DFT results

| crystal | space group | case | observed | theory | remark | result |
|---|---|---|---|---|---|---|
| Sc6BiSb5 | No. 12 | - | - | r²SCAN+rVV10 | - | absorption cross section per particle volume (C_abs/V) for a small sphere immersed in water, 400 to 700 nm 12 μm²/μm³; absorption cross section per particle volume (C_abs/V) for a small sphere immersed in water, 700 to 1350 nm 4.3 μm²/μm³ |
| RbPdRu2O8 | No. 12 | - | - | r2SCAN | - | principal component of the electric field gradient at the rubidium site -7.19 ×10²¹ V/m²; EFG asymmetry parameter η at the Rb site 0.26; magnitude of the Rb quadrupole coupling constant 23.2 MHz; position of the highest-frequency peak in the rubidium NQR spectrum 11.7 MHz; principal component of the electric field gradient at the ruthenium site 5.47 ×10²¹ V/m²; EFG asymmetry parameter η at the Ru site 0.51 |
| Lu3AlO6 | Cmc21 | - | - | HSE06 | - | computed minimum direct band gap 5.94 eV; computed electronic band gap E_g with SOC included 5.82 eV |
| As2P | C2/m | electrons | - | HSE06 + SOC | - | Seebeck coefficient (1e+18 cm⁻³ doping, 900 K) -661 μV K⁻¹; Seebeck coefficient (1e+19 cm⁻³ doping, 900 K) -464 μV K⁻¹; Seebeck coefficient (1e+20 cm⁻³ doping, 900 K) -272 μV K⁻¹; Seebeck coefficient (1e+21 cm⁻³ doping, 900 K) -115 μV K⁻¹ |
| Ga(111) (Cmce)/InSe(0001) (R3m) interface | - | - | - | r²SCAN+rVV10 | - | smallest cross-interface atomic separation 2.65 Å; interfacial dipole shift 0.13 eV |
| Sr2IrGe2 | No. 12 | - | - | r2SCAN | - | bare Drude plasma energy 2.82 eV; lowest principal unscreened plasma frequency 1.70 eV; energy of the lowest plasmon mode 12.94 eV; solar absorptance α_s (opaque) 52 %; light transmittance τ_v of a 10 nm layer 36 %; bandwidth of hyperbolic dispersion 0.00 eV |
| Hf2Ru6B | Fm-3m | - | - | r2SCAN | - | density of states at the Fermi level with spin-orbit coupling 1.15 per eV per atom; cohesive energy E_c including the spin-orbit interaction 6.51 eV atom⁻¹ |
| Y2NbNi9 | No. 123 | - | - | r2SCAN | - | ε′(633 nm) 5.4; imaginary dielectric function ε_2(633 nm) 38 |
| rock-salt HfN | Fm-3m | - | volume = 11.53 Å³/atom (diffraction) | r2SCAN | - | volume per atom 11.6 Å³/atom |
| Ca5LaAu6 | No. 65 | - | - | r2SCAN | - | principal component of the electric field gradient at the lanthanum site 1.18 ×10²¹ V/m²; EFG asymmetry parameter η at the La site 0.93; magnitude of the La quadrupole coupling constant 5.87 MHz; position of the highest-frequency peak in the lanthanum NQR spectrum 1.14 MHz |
| Na2YReN4 | I212121 | - | - | r2SCAN | - | splitting of the top two valence bands 0.14 eV |
| Pb4Fe3O8Br | P4/mmm | - | - | r²SCAN + SOC | - | magnetic anisotropy energy density -0.98 MJ/m³; magnetocrystalline anisotropy energy -0.49 meV per magnetic atom |
| Al2BiP | No. 122 | - | - | HSE06 | - | electronic dielectric constant 10.4; real part of the refractive index 3.22; optical anisotropy Δn 0.002; sub-bandgap reflectance 0.277; α_el 18.3 Å³ per formula unit |
| ScZr2Cu3 | Cmmm | - | - | r2SCAN | - | average Bader volume per Sc atom 11.2 Å3; average Bader volume per Zr atom 16.1 Å3; average Bader volume per Cu atom 19.9 Å3 |
| Zn4Te3Se | No. 215 | - | - | HSE06 + SOC | - | Seebeck coefficient at zero doping and 900 K with 1/τ(E) ∝ DOS(E) -943 μV K⁻¹ |
| Sr3Mg2Cu2Sb4 | No. 164 | - | - | r²SCAN+rVV10 | - | principal component of the electric field gradient at the magnesium site 0.28 ×10²¹ V/m²; EFG asymmetry parameter η at the Mg site 0.00; magnitude of the Mg quadrupole coupling constant 1.37 MHz; position of the highest-frequency peak in the magnesium NQR spectrum 0.411 MHz; principal component of the electric field gradient at the copper site 7.23 ×10²¹ V/m²; EFG asymmetry parameter η at the Cu site 0.00 |
| BiMnSe2Br | No. 62 | - | - | r²SCAN+rVV10 | - | average Bader volume per Bi atom 24.4 Å3; average Bader volume per Mn atom 12.5 Å3; average Bader volume per Se atom 29.2 Å3; average Bader volume per Br atom 32.3 Å3 |
| Bi2O3 | No. 15 | - | Bi2O3 (P-421c): volume = 16.91 Å³/atom (diffraction) | r²SCANh | - | volume per atom 16.4 Å³/atom |
| Sr2PN3 | Cmce | electrons | - | HSE06 + SOC | - | (S²σ/τ)_max at room temperature 7.6 ×10¹⁰ W/(m K² s); (S²σ/τ)_max at T = 600 K 23 ×10¹⁰ W/(m K² s); (S²σ/τ)_max at T = 900 K 39 ×10¹⁰ W/(m K² s) |
| HgCl2 | No. 62 | - | - | r²SCAN+rVV10 | - | NN Hg–Cl separation 2.31 Å |
| (11-23)-oriented Mg2CoZn3 surface | No. 166 | - | - | r2SCAN | - | WF 4.10 eV |
| YIrGe | No. 189 | - | - | r2SCAN | - | EFG asymmetry parameter η at the Y site 0.96 |
| UReC2 | No. 62 | - | - | r2SCAN | - | B_0 278 GPa |
| (11-20)-oriented NaLiBe2P2 surface | No. 164 | 3.6 Å thin film | - | MS1 | - | computed E_g (direct) 2.368 eV |
| C12H16N2O4S2 | P21 | - | - | r²SCAN+rVV10 | - | NN O–S separation 1.52 Å; NN C–S separation 1.68 Å |
| chalcopyrite CdSnAs2 | I-42d | As on Sn's site, in the growth that favours it most | - | r²SCAN+rVV10 with HSE06 band edges | - | defect formation energy with E_F halfway between the VBM and CBM 0.64 eV |
| MnInF3 | No. 221 | - | - | r²SCAN+U | - | F 2p orbital occupancy per atom 5.7; centre of gravity of the occupied F 2p states with respect to the top of the valence band -4.05 eV |
| EuIr2Si2 | I4/mmm | - | - | r2SCAN | the magnetic order is undecided | maximum on-site magnetic moment 6.68 μ_B; net magnetization 0.00 T; absolute spin polarisation at the Fermi level 0.00 %; energy gain of the FM state over the most stable alternative spin configuration -1 meV per magnetic atom |
| BaPd2Pt | R-3m | - | - | r2SCAN | - | formation energy per atom -0.55 eV atom⁻¹ |
| Ni2Mn3O8 | No. 31 | - | - | r²SCAN+U | - | E above hull 35 meV/atom; crystal density 5.25 g/cm³ |
| ScZr2 | No. 191 | - | - | r2SCAN | - | avg. Bader charge (Sc) 1.32 e; avg. Bader charge (Zr) -0.66 e |
| cubic LaGaO3 | - | - | LaGaO3 (distorted perovskite, Pnma): static permittivity = 25 | r2SCAN | - | ε(0) 89.9 |